| Crystal | Symmetry | System | Theory | Result | measured |
|---|---|---|---|---|---|
| CaZrCl6 | Fm-3m | - | GGA-PBEsol | softest optical mode frequency at q = 0 (negative if unstable) -34.12 1/cm; mean electronic dielectric constant ε_∞ 2.920; long-wavelength index of refraction (isotropic average) 1.709; n_e − n_o 0.000 | - |
| Sc2Te2Se | Cc | shear strain of +1.5% between the [010] and [001] directions | GGA-PBEsol | softest optical mode frequency at q = 0 (negative if unstable) 54.45 1/cm | - |
| calcium oxide (CaO) | - | uniaxial strain ε = -3% along [110] | rigid-ion Morse (force field) | softest optical mode frequency at q = 0 (negative if unstable) 381.4 1/cm | - |
| Ta-W compound TaW3 | Cmcm | - | EAM (force field) | softest optical mode frequency at q = 0 (negative if unstable) 107.9 1/cm | - |
| Co-Ni-Pd compound CoNi3Pd2 | P2/m | - | r2SCAN meta-GGA | softest optical mode frequency at q = 0 (negative if unstable) 76.08 1/cm | - |
| Sc3GeSe2 | Immm | +1.5% uniaxial strain along [100] | HSE12 | softest optical mode frequency at q = 0 (negative if unstable) 110.2 1/cm | - |
| In5PAs4 | I-4m2 | +2.4% (001) biaxial strain | r2SCAN meta-GGA | softest optical mode frequency at q = 0 (negative if unstable) 46.48 1/cm | - |
| Cd2Zn2S3Se | R3m | - | DFT-LDA | softest optical mode frequency at q = 0 (negative if unstable) 35.14 1/cm | - |
| Al2PBi | I-42d | - | GGA-PBEsol | softest optical mode frequency at q = 0 (negative if unstable) 55.92 1/cm | - |
| manganese iron germanide (Mn2FeGe3) | Cmmm | - | PET-OMat-S (machine-learned potential) | softest optical mode frequency at q = 0 (negative if unstable) 138.2 1/cm | - |
| strontium tin oxide (Sr2SnO4) | P21/m | pressurized to 4 GPa | GGA-PBEsol | softest optical mode frequency at q = 0 (negative if unstable) -118.1 1/cm; mean electronic dielectric constant ε_∞ 3.627; long-wavelength index of refraction (isotropic average) 1.905 | - |
| BaGe4O9 | P321 | +1.6% (11-20) biaxial strain | r2SCAN meta-GGA | softest optical mode frequency at q = 0 (negative if unstable) 48.87 1/cm; mean electronic dielectric constant ε_∞ 3.235; long-wavelength index of refraction (isotropic average) 1.799 | unstrained BaGe4O9 (P321): refractive index = 1.797 (at 589 nm, in the basal plane, polarizing microscope) |
| rhodium palladium nickel germanide (RhPdNi2Ge2) | P4mm | - | MACE-MPA-0 (machine-learned potential) | softest optical mode frequency at q = 0 (negative if unstable) 93.03 1/cm | - |
| Yb2H3Br | P-3m1 | - | SevenNet-0 (machine-learned potential) | softest optical mode frequency at q = 0 (negative if unstable) 68.47 1/cm | - |
| Ag-Cu compound Ag5Cu3 | P4/mmm | uniaxial strain ε = +0.75% along [110] | EAM (force field) | softest optical mode frequency at q = 0 (negative if unstable) 51.58 1/cm | - |
| CuZnGaSe3 | Cm | - | r2SCAN meta-GGA | softest optical mode frequency at q = 0 (negative if unstable) 59.17 1/cm | - |
| Co-Ni-Al compound Co2NiAl2 | R3m | - | PET-OMat-S (machine-learned potential) | softest optical mode frequency at q = 0 (negative if unstable) 175.9 1/cm | - |
| TiSTe | P-3m1 | -3% biaxial strain in the (0001) plane | DFT-LDA | softest optical mode frequency at q = 0 (negative if unstable) 46.83 1/cm | - |
| Sc-Rh-Au compound Sc2RhAu | P4/mmm | - | MACE-MPA-0 (machine-learned potential) | softest optical mode frequency at q = 0 (negative if unstable) 75.10 1/cm | - |
| Pt-Ag compound Pt5Ag | P4/mmm | - | PET-OMat-S (machine-learned potential) | softest optical mode frequency at q = 0 (negative if unstable) 42.87 1/cm | - |
| RaB2H6 | R3m | - | PET-MAD-S 1.6 (machine-learned potential) | softest optical mode frequency at q = 0 (negative if unstable) 119.1 1/cm | - |
| MgZnSSe | P-4m2 | +1% (001) biaxial strain | r2SCAN+D4 | softest optical mode frequency at q = 0 (negative if unstable) 58.13 1/cm; mean electronic dielectric constant ε_∞ 4.893; long-wavelength index of refraction (isotropic average) 2.212; n_e − n_o -0.042 | - |
| Al4NP2As | P-4m2 | - | DFT-LDA | softest optical mode frequency at q = 0 (negative if unstable) 86.50 1/cm | - |
| Mg2Zn2SSe3 | P3m1 | - | r2SCAN meta-GGA | softest optical mode frequency at q = 0 (negative if unstable) 40.57 1/cm; mean electronic dielectric constant ε_∞ 5.063; long-wavelength index of refraction (isotropic average) 2.250; n_e − n_o -0.009 | - |